Calculated properties

Crystal; Symmetry; Case; expt.; Theory; Cell volume per atom [Å³ per atom]
TlLiOS; P4/nmm, tetragonal; -; -; vdW-DF-cx; 16.4
Co2NiIrAl4; P4/mmm; 2 + 2 superlattice; -; PET-OMat-S (machine-learned potential); 12.3
Be; P6₃/mmc, hexagonal; 5 GPa; Be (P63/mmc) at ambient pressure: volume = 8.11 Å³/atom (diffraction); MACE-MPA-0 (machine-learned potential); 7.5
CaCuP; P6₃/mmc, hexagonal; -; -; DFT-LDA; 17.3